r2SCAN+rVV10 gives hexagonal Nd(OH)3 (remark: 4f moments left out) a magnetization M of 0.00 μB per atom.

r2SCAN meta-GGA gives AlP (space group P-6m2) a density of electronic states g(E) within roughly 0.2 eV on either side of the Fermi level of 0.270 states/eV per atom, an average vF of 12.35 10⁵ m/s, a modulus of rigidity (Hill average) of 32.79 GPa, an aggregate Young's modulus Y (VRH) of 88.28 GPa, a ΔE relative to the ZB phase of 615.5 meV per atom and a VRH Poisson's ratio of 0.346.

r2SCAN+rVV10 gives LiBeF3 (space group R3c) a mass density of 1.95 g/cm3, an E_compound − E_competing phases of 53 meV per atom and a cohesive energy (E_coh) of 4.99 eV/atom.

r2SCAN meta-GGA gives PuHf2O6 (space group P21/c) a ΔEf of -3.67 eV/atom.

DFT (PBEsol) gives Ho2ThMgAs4 (space group P4/mmm) a mass density of 7.63 g/cm3 and a DOS at EF of 0.22 per eV per atom.

In experiments on unstrained SnO2 (P42/mnm), the band gap is 3.47 eV (298 K). HSE03 predicts that rutile SnO2 (space group P42/mnm) (biaxially strained by -1.5% in the (001) plane, cell otherwise fixed) has a computed energy band gap of 2.82 eV.

DFT (PBEsol) predicts that PdPt3 (space group Pm-3m) has a B0 of 273 GPa.

r2SCAN meta-GGA gives Lu6VSb2 (space group Cmcm) a mass density of 9.71 g/cm3, an E_compound − E_competing phases of 84 meV per atom, a cohesive energy (E_coh) of 4.45 eV/atom and a DOS at EF of 0.79 per eV per atom.

PBEsol with the coupling to phonons gives Th2IrSi3 (space group Imm2) an electronic specific heat coefficient γ of 9.99 mJ/(mol K²).

r2SCAN meta-GGA gives Y5Ru2Ge (space group I4/mcm) a volume of 24.3 A^3/atom.

r2SCAN+U fit to orders predicts that HeCoF3 (space group I41/a) has a magnon bandwidth from energy mapping of 47 meV, a Curie–Weiss temperature ΘCW from exchange parameters fitted to magnetic orderings of -528 K, a spin-wave velocity (total-energy mapping) of 18.3 km/s and a molecular-field Néel point (fit to ordered spin states) of 242 K.

r2SCAN meta-GGA predicts that Tl2HfF6 (space group Fm-3m) has a ΔEf of -3.11 eV/atom.

VASP (PBE) predicts that the Li–O pair defect (host: Al4Ga13In19N36, thickness: 4 nm) has a level position in the gap, Et − E_VBM of 0.2763 eV, a log10 of the SRH recombination lifetime of -4.89 s and an IQE (1000 A/cm²) of 38.6 %.

DFT (PBE) predicts that half-Heusler LiZnAs has a magnetization M of 0.00 μB per atom.

r2SCAN meta-GGA predicts that Tl2WCl6 (space group I4/mmm) has a max. atomic moment of 1.16 μB, a saturation magnetisation μ_0M_s of 0.00 T and an energy of the lowest non-ferromagnetic order relative to the ferromagnetic state of -13 meV per magnetic atom.

r2SCAN+rVV10 predicts that Rb2MgGeSe4 (space group C2) has a computed energy band gap of 2.43 eV.

r2SCAN meta-GGA gives Rb4Ta3SbO12 (space group C2) a mass density of 5.97 g/cm3, an E_compound − E_competing phases of 1 meV per atom and a cohesive energy (E_coh) of 5.75 eV/atom.

r2SCAN+rVV10 predicts that Pb2AuI7 (space group P-1) has a mh* along the heaviest direction of 3.70 mₑ, an energy separation to the next band at the valence band maximum of 0.19 eV, a minimum energy separation to the next conduction band for states near the CBM of 1.77 eV, a minimum splitting between the top two valence bands near the VBM of 0.07 eV, a maximum electron or hole effective mass over all directions of 11.64 mₑ and a DOS effective mass (electron or hole, whichever is larger) of 2.57 mₑ.

LAK predicts that Li6AlP3 (space group I-4m2) has a mass density of 1.81 g/cm3.

In experiments on BaO (rock salt, Fm-3m) at ambient pressure, the bulk modulus is 75.4 GPa (298 K, adiabatic, Hill average of single-crystal constants, ultrasonic pulse). DFT (PBEsol) gives rock-salt BaO (space group Fm-3m) (1.5 GPa) a B0 of 85 GPa.

r2SCAN+rVV10 with independent particles and HSE06's gap, where absorption reaches 1 per μm predicts that LuWSe2Br3 (space group C2) has an absorption onset (α = 1 μm⁻¹) of 1.86 eV.

As measured, CaCl2 (Pnnm) has a density of 2.15 g/cm³ (given as specific gravity) and a cohesive energy of 4.17 eV per atom (heats of formation). r2SCAN meta-GGA gives CaCl2 (space group R-3m) a mass density of 2.12 g/cm3, an E_compound − E_competing phases of 19 meV per atom and a cohesive energy (E_coh) of 4.28 eV/atom.

DFT (PBEsol) gives HgSb2 (space group P-3m1) a volume of 27.8 A^3/atom.

PBE+D3 gives ordered Cd0.5Zn0.5Se (space group P-4m2) (uniaxial strain ε = -3% along [001]) an energy relative to the unstrained structure of 1.796 meV per atom and a uniaxial stress σ (positive in tension) of -0.958 GPa.

r2SCAN meta-GGA gives Ba2PtO2 (space group I4/mmm) a high-frequency dielectric constant ε∞ (r2SCAN) of 6.81.

Experiment gives SnS (Pnma) a band gap of 1.05 eV (alpha-SnS, orthorhombic Pnma). HSE06 hybrid DFT predicts that herzenbergite (SnS) has a computed energy band gap of 1.18 eV.

SevenNet-0 (machine-learned potential) gives In2AlPAs2 (space group I-4m2) a volume of 26.3 A^3/atom.

r2SCAN meta-GGA predicts that the (100) surface of SrPt2Si2 (space group P4/nmm) has an E_surf of 1.00 J m⁻².

r2SCAN meta-GGA gives Ca7Ag4Si4 (space group Imm2) a ΔEf of -0.43 eV/atom.

r2SCAN+rVV10 predicts that Pb3Sb2Te2S4 (space group R-3m) has a static dielectric constant of 134.5.

r2SCAN+U gives NaPdCrF6 (space group P42nm) a mass density of 4.25 g/cm3 and an E_compound − E_competing phases of 10 meV per atom.

r2SCAN meta-GGA gives Cu3NbSe3S (space group R3m) a mass density of 5.18 g/cm3, an E_compound − E_competing phases of -1 meV per atom and a cohesive energy (E_coh) of 4.22 eV/atom.